{"formula": "Ba2SeS", "sg": "R-3m", "case": "Se on S's site", "xc": "r2SCAN+rVV10 with HSE06 band edges", "ε(0/+) − Ev [eV]": 0.04, "Ec − ε(0/+) [eV]": 2.86}
{"formula": "AlNb3(AsO4)6", "sg": "R3", "xc": "r²SCAN", "Fröhlich coupling constant α for electrons": 6.85, "αh": 8.71, "average LO phonon energy [meV]": 78}
{"formula": "Ti₂Ta₅", "sg": "I4/mmm", "xc": "r²SCAN", "remark": "metallic, and in good metals electrons carry most of the heat", "Pugh's ratio B/G": 3.22, "P-wave velocity VP [km/s]": 4.16, "shear wave velocity [km/s]": 1.95, "average sound velocity [km/s]": 2.19, "Debye temperature θD [K]": 250, "κ_min [W/m-K]": 0.65}
{"formula": "CClN", "sg": "P4/nmm", "xc": "optB88-vdW", "remark": "doubtful", "directionally averaged hole effective mass (harmonic mean) [mₑ]": 5.522}
{"formula": "Cs₂TiW₃O₁₂", "sg": "R3̄m", "xc": "HSE", "calculated smallest direct gap [eV]": 3.96, "calculated band gap in the presence of spin-orbit coupling [eV]": 3.68, "calculated smallest direct gap including spin–orbit coupling (SOC) [eV]": 3.77, "lab value": "CsTi0.5W1.5O6 (alloy, Fd-3m): band gap = 3.5 eV (diffuse reflectance)"}
{"formula": "Cu₂SiSe₂S", "sg": "Cmc2₁", "xc": "r²SCAN", "directionally averaged hole effective mass (harmonic mean) [mₑ]": 0.676}
{"formula": "LN-type zinc metastannate", "case": "Zn antisite on the Sn site (Zn_{Sn})", "xc": "r2SCAN with HSE06 band edges", "remark": "further charges may be stable", "N_unpaired (q = 0)": 2, "N_unpaired (q = -1)": 1, "N_unpaired (q = -2)": 0.00}
{"formula": "K₂ZnSi₂O₆", "sg": "C222₁", "case": "electrons in the conduction band", "xc": "r2SCAN + spin-orbit coupling", "absolute Seebeck coefficient S(T = 600 K) at doping level N = 1e+18 cm⁻³ [μV/K]": -484, "absolute Seebeck coefficient S(T = 600 K) at doping level N = 1e+19 cm⁻³ [μV/K]": -289, "absolute Seebeck coefficient S(T = 600 K) at doping level N = 1e+20 cm⁻³ [μV/K]": -118}
{"formula": "Zr₃RuRh₂", "sg": "P4/mmm", "xc": "r²SCAN", "NN Zr–Ru separation [Å]": 2.83, "NN Zr–Rh separation [Å]": 2.84}
{"formula": "Ba₈RhPd₂Pt", "sg": "Cmmm", "xc": "r²SCAN", "width of the hyperbolic region [eV]": 0.00, "average interband ε₂ between 800 and 2500 nm": 21}
{"formula": "SnGe₂N₄", "sg": "R3̄m", "xc": "HSE06+D3", "formation energy [eV per atom]": -0.1}
{"formula": "Mn₂₃B₂C₄", "sg": "Imm2", "xc": "r²SCAN", "formation energy [eV per atom]": 0.0}
{"formula": "Fm-3m CoSi2(111) on P63/mmc Hf2S(0001), fit 2", "xc": "r2SCAN+rVV10", "W_sep [J m-2]": 3.96, "minimum atom–atom distance between film and substrate [Å]": 2.56, "ΔΦ (CoSi₂ relative to Hf₂S) [eV]": 0.635}
{"formula": "Rb₃Ce₃CdS₈", "sg": "R3̄m", "xc": "r2SCAN+rVV10", "g(EF) [per eV per atom]": 0.92}
{"formula": "SrLa₂SnC", "sg": "P4/mmm", "xc": "HSE", "calculated band gap [eV]": 0.0}
{"formula": "C5H3ClN2O2", "sg": "P1", "case": "at 6 GPa", "xc": "HSE06+D3(BJ)", "remark": "without LO-TO splitting", "top zone-centre optical mode [cm-1]": 3297}
{"formula": "Pd3Sn4", "sg": "C2/m", "xc": "r²SCAN", "C46 [GPa]": 5.6}
{"formula": "CePd6Bi", "sg": "P4/mmm", "xc": "r²SCAN", "total DOS at the Fermi energy calculated with SOC [per eV per atom]": 0.61}
{"formula": "P4/mmm BaNb4O6(001) on Pnnm RuAs2(101)", "xc": "r2SCAN+rVV10", "remark": "this method failed a lab check: work of separation", "W_sep [J m-2]": 1.33}
{"formula": "bismuthinite (Bi2S3)", "sg": "Pnma", "case": "S on Bi's site, site 4c at 0.01 0.25 0.17, in the growth that favours it most", "xc": "r2SCAN+rVV10 with HSE06 band edges", "energy of formation for net charge +1 with the electron chemical potential at the VBM [eV]": 0.05, "energy of formation for net charge 0 with the electron chemical potential at the VBM [eV]": 1.22, "energy of formation for net charge -1 with the electron chemical potential at the VBM [eV]": 1.94}
{"formula": "Pd₃PtGe₄", "sg": "Pm", "xc": "r²SCAN", "shear modulus [GPa]": 56.3, "Young's modulus (Y) [GPa]": 149, "ν": 0.32, "D_calc [g/cm³]": 10.3, "K [GPa]": 141, "universal elastic anisotropy index": 0.81}
{"formula": "Mo₇MnGe₈Si₈", "sg": "I4mm", "xc": "r²SCAN", "bulk modulus [GPa]": 182}
{"formula": "AuSbAs", "sg": "P213", "xc": "GGA-PBEsol", "lowest q = 0 optical phonon frequency ν_opt (minus sign if imaginary) [cm-1]": 47.35}
{"formula": "Na4TiO4", "sg": "P-1", "case": "at 600 K", "xc": "r²SCAN", "median phonon MFP for thermal transport [nm]": 8.9, "median group velocity of heat-carrying phonons [km/s]": 3.2, "median phonon lifetime (heat-carrying modes) [ps]": 2.5}
{"formula": "LaNiO₄", "sg": "P1̄", "case": "-1% [001] uniaxial strain", "xc": "HSE", "remark": "doubtful", "calculated band gap [eV]": 2.2}
{"formula": "RhSi₂O(PO₄)₃", "sg": "P321", "xc": "r²SCAN", "remark": "signs depend on the cell's orientation", "second-order nonlinear coefficient d11 [pm/V]": -0.07}
{"formula": "CaIr₅", "sg": "P6/mmm", "xc": "PBEsol+SOC", "calculated band gap [eV]": 0.0}
{"formula": "CuGaTeS", "sg": "Cc", "xc": "r2SCAN + spin-orbit coupling", "valence-band ΔSO [eV]": 0.22, "SOC-induced valence-band spin splitting [meV]": 16, "valence-band spin-splitting constant [eV Å]": 0.62, "spin splitting ΔCB [meV]": 15, "CB spin-splitting coefficient α [eV Å]": 0.75}
{"formula": "WC-type ZrTe (101̄0) on a cubic NaBr (100) substrate", "xc": "r2SCAN+rVV10", "minimum atom–atom distance between film and substrate [Å]": 3.66, "interface dipole Δ [eV]": -0.0203}
{"formula": "CuBe₂BS₄", "sg": "Pnma", "xc": "r2SCAN+rVV10", "D_calc [g/cm³]": 3.15, "E_compound − E_competing phases [meV atom⁻¹]": 74, "cohesive energy of the solid [eV per atom]": 4.58}
{"formula": "RhZn₂", "sg": "I4₁/amd", "xc": "r²SCAN", "absorptive part of the interband relative permittivity at 3 eV": 9.8, "absorptive part of the interband relative permittivity at 5 eV": 9.8}
{"formula": "alpha-gallium oxide", "xc": "r2SCAN+D3(BJ)-ATM", "calculated Eg (direct) [eV]": 3.869, "lab value": "smallest direct gap = 5.3 eV (α (corundum))"}